r²SCAN run on Mg6SrZn6 in Immm finished: calculated energy gap = 0.00 eV
r²SCAN run on AuCoIn in Imma finished: frequency of the lowest Γ-point optical mode (negative values denote imaginary frequencies) = -34.82 cm-1
HSE run on wurtzite-stannite CdCu2Se4Si, +6.75% shear strain between [100] and [001] finished: calculated energy gap = 1.52 eV
r²SCAN run on PdPt2Rh9 in P4/mmm finished: net μ_spin (SOC) = 0.15 μB per formula unit
r2SCAN+U run on F6FeFr in R-3m finished: cell volume per atom = 18.1 Å³/atom
r²SCAN run on CrMnRh6 in P-6m2 finished: D(E) averaged from about 0.4 eV below to about 0.4 eV above E_F = 1.195 states/eV per atom, spin polarisation in the vicinity of the Fermi level = 37.10 %, largest atomic spin magnetic moment = 3.820 μB
LDA run on rhombohedral KNbO3, -4.5% biaxial strain in the (11-20) plane finished: electron effective mass m* = 0.40 mₑ
r²SCAN run on Ca3In2P4 in Pnnm finished: stiffness matrix element C44 = 47.5 GPa, stiffness matrix element C55 = 42.0 GPa, stiffness matrix element C66 = 29.4 GPa
optB88-vdW run on Ga2LaMg in P4/mmm finished: calculated energy gap = 0.00 eV
r2SCAN+rVV10 run on Cu3TaTe4 (110) deposited on AlSb (110) finished: shortest film–substrate distance = 2.53 Å
PET-OMat-S (machine-learned potential) run on CuSiY in P-62m finished: cell volume per atom = 18.1 Å³/atom; vs experimental value: CuSiY (P63/mmc): volume 18.49 Å³/atom (diffraction)
r²SCAN run on Li3Mg2O6Rh in C2/m finished: average Bader volume of Li = 3.0 Å3, average Bader volume of Mg = 4.4 Å3, average Bader volume of Rh = 10.0 Å3, average Bader volume of O = 13.5 Å3